First-principles data

With r²SCAN, we obtain for xenotime-type scandium arsenate a highest phonon frequency of 967 cm-1, a highest longitudinal phonon frequency at gamma of 951 cm-1, a mean phonon frequency of 414 cm-1, a Debye temperature of the mean phonon frequency of 793 K, a widest phonon gap of 242 cm-1 and a zero point energy of 76.9 meV/atom. Calculations on AuAg3S2 in I4132 with r²SCAN yield a highest phonon frequency of 318 cm-1, a highest longitudinal phonon frequency at gamma of 309 cm-1, a mean phonon frequency of 121 cm-1, a Debye temperature of the mean phonon frequency of 231 K, a widest phonon gap of 52 cm-1 and a zero point energy of 22.4 meV/atom. With r²SCAN+rVV10, we obtain for Ba4KSb3O in I4/mcm a highest phonon frequency of 327 cm-1, a highest longitudinal phonon frequency at gamma of 326 cm-1, a mean phonon frequency of 110 cm-1, a Debye temperature of the mean phonon frequency of 211 K, a widest phonon gap of 99 cm-1 and a zero point energy of 20.5 meV/atom. With r²SCAN+rVV10, we obtain for In2ZnSe3S in P1 a highest phonon frequency of 327 cm-1, a highest longitudinal phonon frequency at gamma of 327 cm-1, a mean phonon frequency of 156 cm-1, a Debye temperature of the mean phonon frequency of 299 K, a widest phonon gap of 48 cm-1 and a zero point energy of 29.0 meV/atom. With r²SCAN, we obtain for manganese silicon nitride in Pna21 a highest phonon frequency of 993 cm-1, a highest longitudinal phonon frequency at gamma of 993 cm-1, a mean phonon frequency of 486 cm-1, a Debye temperature of the mean phonon frequency of 933 K, a widest phonon gap of 84 cm-1 and a zero point energy of 90.5 meV/atom. Calculations on copper disulfide in Pnnm with r²SCAN yield a highest phonon frequency of 523 cm-1, a mean phonon frequency of 207 cm-1, a Debye temperature of the mean phonon frequency of 396 K, a widest phonon gap of 208 cm-1, a zero point energy of 38.4 meV/atom and an isochoric specific heat at 298 K of 0.530 J/(g K). Experiment gives CuS2 (Pa-3) a Debye temperature of 388 K (calorimetric, low-temperature specific heat). Calculations on Ba3SeS2 in P-3m1 with r²SCAN+rVV10 yield a highest phonon frequency of 247 cm-1, a highest longitudinal phonon frequency at gamma of 247 cm-1, a mean phonon frequency of 121 cm-1, a Debye temperature of the mean phonon frequency of 232 K, a widest phonon gap of 0 cm-1 and a zero point energy of 22.5 meV/atom. Calculations on RbZn2BO3Br2 in R32 with r²SCAN yield a highest phonon frequency of 1329 cm-1, a highest longitudinal phonon frequency at gamma of 1311 cm-1, a mean phonon frequency of 338 cm-1, a Debye temperature of the mean phonon frequency of 648 K, a widest phonon gap of 285 cm-1 and a zero point energy of 62.8 meV/atom.